Calculated properties

1. Y2Ni2Zn (C2/c): r2SCAN reflectance at 450 nm 56 %, reflectance at 550 nm 56 %, reflectance at 633 nm 58 %, reflectance at 650 nm 58 %
2. In2SnGeP4 (Fmm2): r2SCAN E_form -0.10 eV/atom
3. Cu3Pt3Te8 (R-3m): r²SCAN+rVV10 copper 3d occupation number per atom 9.7, Cu 3d-band center vs. E_F (occupied states) -3.04 eV, platinum 5d occupation number per atom 8.8, Pt 5d-band center vs. E_F (occupied states) -4.31 eV, tellurium 5s occupation number per atom 1.8, Te 5s-band center vs. E_F (occupied states) -11.98 eV
4. Ti3Fe3N (Fd-3m): r2SCAN Drude plasma energy ħΩ_p 1.61 eV, RMS Fermi velocity 1.58 ×10⁵ m/s, ρλ 35.3 ×10⁻¹⁶ Ω m², degree of spin polarization of the current 45 %
5. Ba6Zn2Al (Immm): r2SCAN DOS(E_F) 0.82 per eV per atom
6. HfZrFeNi (Amm2): rMS-RPBEl density of electronic states g(E) within roughly 0.4 eV on either side of the Fermi level 0.826 states/eV per atom
7. C10H12Cl2CuN4O2 (P-1): r²SCAN+rVV10 V/N 9.8 A^3/atom [experiment: volume 10.40 Å³/atom (123 K, diffraction)]
8. Hf6Co5 (Immm): r2SCAN Hf 5d partial density of states at the Fermi level per eV per Hf atom 0.56, Co 3d partial density of states at the Fermi level per eV per Co atom 0.23
9. C8H7ClO2Ru (P2_1/c): r²SCAN+rVV10 unsigned quadrupole coupling constant (QCC) of Cl 41.4 MHz, highest nuclear quadrupole resonance frequency of chlorine 20.7 MHz
10. rhombohedral CaCN2 (11-20) on a cubic InP (110) substrate: r²SCAN+rVV10 work of separation 0.82 J/m^2, d_min (film–substrate) 2.34 Å, interface dipole potential -1.58 eV
11. gallium(III) sulfide (Ga2S3) (Cm): HSE06 computed band gap 2.64 eV [experiment: Ga2S3 (Cc): band gap 3.2 eV]
12. MgRu2O6 (P-31m), 99Ru Mössbauer spectrum: r2SCAN isomer shift at Ru nuclei with respect to a metallic Ru absorber 0.06 mm/s, nuclear quadrupole coupling constant of ruthenium 0.10 mm/s, V_zz(Ru) 1.23 ×10²¹ V/m², Ru quadrupolar asymmetry parameter η_Q 0.00
13. Hf3Zr2NbN6 (P3m1): PET-OMAD-S (machine-learned potential) (remark: without LO-TO splitting) highest-frequency Γ mode without LO–TO splitting 633 cm^-1
14. Ga6Al2P2SiSb5 (P1), close pair: PBEsol (remark: doubtful: the reference from which the result counts may be unsound) energy of the pair relative to the two isolated defects 0.175 eV
15. rocksaline MgMoN2, positive charge carriers (holes): HSE06 + spin-orbit coupling Seebeck coefficient at 300 K and a carrier concentration of 1e+18 cm⁻³ 396 uV/K, Seebeck coefficient at 300 K and a carrier concentration of 1e+19 cm⁻³ 206 uV/K, Seebeck coefficient at 300 K and a carrier concentration of 1e+20 cm⁻³ 69 uV/K
16. BiAlSe2 (R-3m): r²SCAN+rVV10 modulus of rigidity (G) 22.4 GPa, E-modulus 60.5 GPa, Poisson's coefficient ν 0.35, calculated density 6.59 g/cm³, K 64.7 GPa, universal elastic anisotropy (A_U) 11
17. BaP8 (P-1), germanium atom occupying a phosphorus lattice site, 2i site at (0.1, 0.73, 0.96), under the growth conditions most favorable for the defect: r²SCAN with HSE06 band edges ΔE_f(q = +1) with the Fermi energy at the VBM 0.72 eV, ΔE_f(q = 0) with the Fermi energy at the VBM 0.93 eV, ΔE_f(q = -1) with the Fermi energy at the VBM 1.36 eV
18. monocalcium aluminate (CaAl2O4) (R3): an optimally tuned hybrid (PBE-based) computed E_g^dir − E_g (optimally tuned hybrid) 0.19 eV, tuned amount of Fock exchange in the short range 37.0 %, position variance ⟨r²⟩ − ⟨r⟩² of the tuning Wannier function 0.92 Å²
19. Bi7Ti4TaO21 (C2): r²SCAN shifted to the HSE06 gap + spin-orbit coupling photon energy at which the direct absorption coefficient reaches 1 μm⁻¹ 4.03 eV, computed excess of the optical onset over the energy gap 0.36 eV, photon energy at which the direct absorption coefficient reaches 10 μm⁻¹ 4.38 eV, direct contribution to the absorption coefficient at 589 nm 0.00 per μm, ideal solar cell efficiency for a 0.5 μm thick absorber with direct absorption only 0.0 %
20. Mg3ZnS4 (P-43m): r2SCAN lowest ω_opt(Γ) (< 0 if imaginary) 110.0 cm^-1, mean clamped-ion dielectric constant 4.130, static refractive index n(0) averaged over directions 2.032, birefringence (n_e − n_o) 0.000
21. Cu2MgAsSe4 (I-42m): r2SCAN C_abs/V of a small sphere in water (400–700 nm) 12 μm²/μm³, C_abs/V of a small sphere in water (700–1350 nm) 4.8 μm²/μm³
22. In5GaAs2Sb4 (Cm): optPBE-vdW E_form -0.13 eV/atom
23. BaNiRhP2 (I-4m2): r2SCAN reflection dip wavelength λ_dip 500 nm, reflectivity at the dip wavelength 29 %
24. InCmS3 (Pmc2_1): r2SCAN c-axis hole effective mass 1.4 m_0, effective mass of holes in the b direction 2.3 m_0, a-axis hole effective mass 2.4 m_0
25. Al0.3125Ga0.6875N/AlN on AlN(10−10): HSE06 + spin-orbit coupling (remark: this method failed a lab check: barrier for holes) valence band step from AlN to Al0.3125Ga0.6875N 0.630 eV
26. AgHg6InSi4O4F24 (P1): r2SCAN V/N 12.1 A^3/atom
27. YAu2Ga2 (P4/nmm): r2SCAN resistivity–mean free path product along the worst axis 14.8 ×10⁻¹⁶ Ω m²
28. Co5Ni7 (C2/m): TM density of electronic states g(E) within roughly 0.4 eV on either side of the Fermi level 1.044 states/eV per atom, spin polarization P close to the Fermi level -68.36 %, maximum spin magnetic moment on a single atom 1.764 Bohr magnetons
29. PbZn3TeSe2S (Pm): HSE06 V/N 26.5 A^3/atom
30. Na3Mn2Se4 (C2/c): r²SCAN+rVV10 V/N 23.5 A^3/atom
31. LaAgAl6 (P4/mmm): r2SCAN K_0 78 GPa
32. ordered Mg0.25Cd0.75S (P-43m): r²SCAN+rVV10 modulus of rigidity (G) 17 GPa, E-modulus 47 GPa